DFT results

The H interstitial (H_i) in PdSeS in P2_1, #4 was studied in r2SCAN+rVV10, against HSE06's band edges, where its defect's donor level, below the conduction-band bottom equals 0.58 eV, its defect's acceptor level, above the valence-band top equals 0.79 eV, its defect's deepest level, from the nearer band edge equals 0.58 eV and its formation energy of interstitial H⁺ at the valence-band top equals 0.68 eV. Al2GeSe in I-42d, #122 (300 K) was studied in r²SCAN, where its cubic forces at classical thermal displacements percent of harmonic equals 18, its four phonon percent of heat carrying phonons scattering equals 9 and its tunnelling percent of conductivity equals 1. P-type conduction in PrTeCl in P4/nmm, #129 was studied in r2SCAN with spin–orbit coupling (remark: The undoped crystal's own electrons and holes change the coefficient by 10 μV/K or more up to 10¹⁸ per cm³ at 600 K and up to 10¹⁹ at 900 K, and the second set's often at heavier doping and lower temperature too. Those values hang on the gap, and on giving electrons and holes the same relaxation time. r2SCAN usually makes a gap too narrow. In the DFT code and without spin-orbit coupling, HSE06 gives these bands a gap of 1.01 eV), where its highest power factor over relaxation time (with a coefficient of at least 100 microvolt per K, 300 K) equals 4.2 ×10¹⁰ W/(m K² s). Ba2AgZn3Ga4 in P-4m2, #115 was studied in r²SCAN, where its plasma frequency equals 4.69 eV, its rms Fermi velocity equals 6.14 ×10⁵ m/s, its resistivity times mean free path equals 14.7 ×10⁻¹⁶ Ω m², its lowest plasma frequency equals 3.91 eV, its highest plasma frequency equals 5.03 eV and its resistivity times mean free path along best axis equals 12.4 ×10⁻¹⁶ Ω m². Within BKS (force field), silicon(IV) oxide (SiO2) in I4_1/amd, #141 is found to have an energy relative to the C2/m structure of -115.8 meV/atom. Within r2SCAN+rVV10, Sr2MgBr6 in P2_1/c, #14 is found to have an energy above hull of 0.0 meV/atom, a cohesive energy of 3.81 eV/atom and a density of 4.26 g/cm³. RbY2TlS4 in P-6m2 was studied in PBEsol+SOC (remark: doubtful), where its mean electron mass equals 1.39 m_e. Within r2SCAN+rVV10, HI2 in C2/m is found to have a nearest neighbours (H–H) of 0.74 Å and a nearest neighbours (I–I) of 2.90 Å. Within PBEsol, B3As2Sb in Imm2, #44 (under biaxial strain of -2.4% in the (010) plane) is found to have a volume of 14 Å³/atom. Within r²SCAN, a (001)-oriented Nb8InSb surface in P4/mmm, #123 is found to have a work function of 4.8 eV. NaBiS2 in R-3m was studied in PBEsol, where its volume equals 30 Å³/atom. Cs4AuI2Cl in P2/m was studied in r2SCAN+rVV10, where its electron density of states mass equals 1.2 m_e, its effective density of conduction states at 300 K equals 3.3e+19 per cm³, its distance to the next conduction band equals 0.30 eV, its hole mass equals 3.1 m_e, its hole density of states mass equals 3.2 m_e and its effective density of valence states at 300 K equals 1.4e+20 per cm³. Within r²SCAN, Pd8In2Se in Immm, #71 is found to have a states at the Fermi level of 0.42 per eV per atom. BaMgAg2 in Pmmn, #59 was studied in r²SCAN, where its permittivity at 633 nm (ε1) equals -9.9 and its permittivity at 633 nm (ε2) equals 9.7. Within PBEsol, C15 ScIr2 in Fd-3m is found to have an energy of formation of -0.7 eV/atom. As measured, ScIr2 (Fd-3m) has a formation enthalpy of -198.9 kJ/mol (powder, direct synthesis calorimetry). Within HSE06 with spin–orbit coupling, the interface of GaAs0.6875P0.1875Sb0.125 with Si1−xGex (x = 0.875) grown on Ge(110) (remark: this method failed a lab check: barrier for electrons) is found to have an electron barrier from the first layer into the second of -0.106 eV. Within HSE06, the (110) surface plane of strontium tetraborate (SrB4O7) in Pmn2_1, #31 (SrO-terminated, with O beneath, from the bulk band edges) is found to have a surface electron affinity of -1.8 eV. Substitutional Al on the Zn site neighboring substitutional Al on the Zn site (AlZn–AlZn) in zinc monoselenide (ZnSe) was studied in HSE06 (remark: at or just beyond a band edge in HSE06), where its transition level above valence band (+2/0) equals 2.44 eV and its transition level below conduction band (+2/0) equals -0.03 eV. InAl2SbAs2 in P3m1, #156 was studied in LDA, where its lowest optical phonon at the zone centre (negative if imaginary) equals 44.77 cm⁻¹. LaLiCu2Ni2 in P-3m1, #164 was studied in PET-OMat-S (machine-learned potential), where its bulk modulus equals 77 GPa. Within r2SCAN+rVV10, Ta0.38Si0.3Zr0.22Y0.1O2.14 glass (remark: a learned potential made the glass) is found to have a harmonic heat capacity (100 K) of 0.160 J/(g K), a harmonic heat capacity (150 K) of 0.240 J/(g K), a harmonic heat capacity (200 K) of 0.304 J/(g K), a harmonic heat capacity (250 K) of 0.353 J/(g K), a harmonic heat capacity (300 K) of 0.391 J/(g K) and a harmonic heat capacity (400 K) of 0.444 J/(g K). Y3Rh2Au in P4/mmm, #123 was studied in PET-OMat-S (machine-learned potential), where its volume equals 21 Å³/atom. Within LDA, CoNi2CuAl4 in Pmmm, #47 is found to have a calculated band gap of 0.0 eV. Rb2Pd3ZrS6 in Fmmm was studied in r²SCAN, where its energy above hull equals 0.0 meV/atom, its cohesive energy equals 4.28 eV/atom and its density equals 4.35 g/cm³.